{"compound": "Ba4PaN4", "space_group": "C2/m", "method": "r²SCAN+rVV10", "formation energy [eV per atom]": -1.12}
{"compound": "Fm-3m ZrB12(110) on Fm-3m HfO2(110)", "method": "r²SCAN+rVV10", "shortest distance across [Å]": 1.43, "interface dipole [eV]": 2.80}
{"compound": "CaPdSn", "space_group": "P6̄2m", "method": "r2SCAN", "absorption of a small sphere in water (400 to 700 nm) [μm²/μm³]": 23, "absorption of a small sphere in water (700 to 1350 nm) [μm²/μm³]": 5.9}
{"compound": "Na4CrIr3S8", "space_group": "R-3m", "method": "r2SCAN", "energy above hull [meV/atom]": 28, "cohesive energy [eV/atom]": 4.24, "density [g/cm³]": 5.69, "formation energy with spin-orbit coupling [eV/atom]": -0.940, "cohesive energy with spin-orbit coupling [eV/atom]": 4.09}
{"compound": "wurtzite ZnS", "space_group": "P63mc", "measured": "ZnS (phase not stated): zone-centre LO phonon 43.6 meV", "method": "r2SCAN", "highest polar longitudinal frequency [cm-1]": 343}
{"compound": "PtPd", "space_group": "P-6m2", "method": "LDA", "density of states within about 0.2 eV of the Fermi level [states/eV per atom]": 2.002, "mean Fermi velocity [10⁵ m/s]": 2.901, "Drude plasma energy (mean over directions) [eV]": 6.579, "Drude plasma energy (in the basal plane) [eV]": 7.236, "Drude plasma energy (along c) [eV]": 5.015, "resistivity times mean free path, ρλ (mean over directions) [10⁻¹⁶ Ω m²]": 4.643}
{"compound": "KV5Se8", "space_group": "Cm", "method": "HSE06", "calculated least direct gap [eV]": 0.92}
{"compound": "RbCl₄F", "space_group": "C2/c", "method": "HSE06", "calculated band gap [eV]": 3.66}
{"compound": "ZrNb₅C₄", "space_group": "C2/m", "method": "r2SCAN", "reflectance (450 nm) [%]": 45, "reflectance (550 nm) [%]": 50, "reflectance (633 nm) [%]": 52, "reflectance (650 nm) [%]": 53}
{"compound": "Sr₃Mg₂Ag₄", "space_group": "C2/m", "method": "r2SCAN", "field gradient Vzz (Mg) [×10²¹ V/m²]": -0.37, "field gradient's asymmetry (Mg)": 0.84, "quadrupole coupling size (Mg) [MHz]": 1.78, "highest NQR line (Mg) [MHz]": 0.482}
{"compound": "TaVFe4", "space_group": "F-43m", "method": "r2SCAN", "plasma frequency [eV]": 3.12, "rms Fermi velocity [×10⁵ m/s]": 2.31, "resistivity times mean free path [×10⁻¹⁶ Ω m²]": 13.7, "spin polarisation of current [%]": 43}
{"compound": "AlB4P5", "space_group": "Imm2", "method": "MACE-MPA-0 (machine-learned potential)", "bulk modulus [GPa]": 107}
{"compound": "V₄AuGeN₂", "space_group": "P6̄m2", "method": "r²SCAN+SOC", "magnetic anisotropy constant [MJ/m³]": -0.93, "magnetic anisotropy energy [meV per magnetic atom]": -0.14}
{"compound": "Au₂Zn", "space_group": "I4/mmm", "method": "r2SCAN", "resistivity times mean free path along worst axis [×10⁻¹⁶ Ω m²]": 9.60}
{"compound": "La₅PtAg₂", "space_group": "Pbam", "method": "r2SCAN", "electrons per atom (filled shells, Ag 4d)": 9.7, "band centre from the Fermi level (filled shells, Ag 4d) [eV]": -5.07}
{"compound": "VO₂ (vanadium(IV) oxide)", "space_group": "Pbca", "method": "HSE06", "largest spin moment on one atom [μB]": 0.858}
{"compound": "Ti₂WO₇", "space_group": "P1̄", "system": "NM calculation", "method": "r²SCAN+rVV10", "formation energy [eV per atom]": -2.94}
{"compound": "Ti4GeSi7", "space_group": "I212121", "method": "r2SCAN", "resistivity at 300 K (a) [μΩ cm]": 14, "resistivity at 300 K (b) [μΩ cm]": 15, "resistivity at 300 K (c) [μΩ cm]": 13}
{"compound": "NaPO₃ (sodium metaphosphate)", "space_group": "P1̄", "system": "F replacing O, 2i Wyckoff site with reduced coordinates (0.13, 0.73, 0.51)", "method": "r²SCAN with HSE06 band edges", "zero phonon line (hole capture at charge -1) [eV]": 3.96, "relaxation energy (hole capture at charge -1) [eV]": 2.25, "mean phonon energy (hole capture at charge -1) [meV]": 59, "lower bound on the Huang Rhys factor (hole capture at charge -1)": 38.4, "classical barrier to nonradiative capture (hole capture at charge -1) [eV]": 0.32, "emission peak if radiative (hole capture at charge -1) [eV]": 1.70}
{"compound": "MgRuCuZn", "space_group": "Pmmm", "system": "ε_biax = +3.6% in the (001) plane", "method": "r2SCAN", "lattice constant a [Å]": 3.510, "lattice constant b [Å]": 4.130, "lattice constant c [Å]": 3.930, "density [g/cm³]": 7.412, "mean distance to the nearest neighbour [Å]": 2.635, "shortest distance from Zn to its first shell of neighbours [Å]": 2.635}
{"compound": "RbK2TbV2O8", "space_group": "P-3m1", "system": "(0001) surface, ending in half a plane of Rb over O, from the bulk band edges", "method": "HSE06", "remark": "4f levels left out", "surface electron affinity [eV]": 2.01}
{"compound": "LiCa₂AgCl₆", "space_group": "R3", "system": "at 0.5 GPa", "method": "HSE06", "calculated band gap [eV]": 5.30}
{"compound": "WZ gallium(III) arsenide", "measured": "GaAs (F-43m): formation enthalpy -71 kJ/mol (298 K)", "method": "r²SCANh", "formation energy [eV per atom]": -0.47}
{"compound": "γ-magnesium orthogermanate", "measured": "highest zone-centre phonon 777 cm⁻¹ (powder, Raman)", "method": "vdW-DF2", "remark": "without LO-TO splitting", "highest zone-center phonon frequency [cm⁻¹]": 680}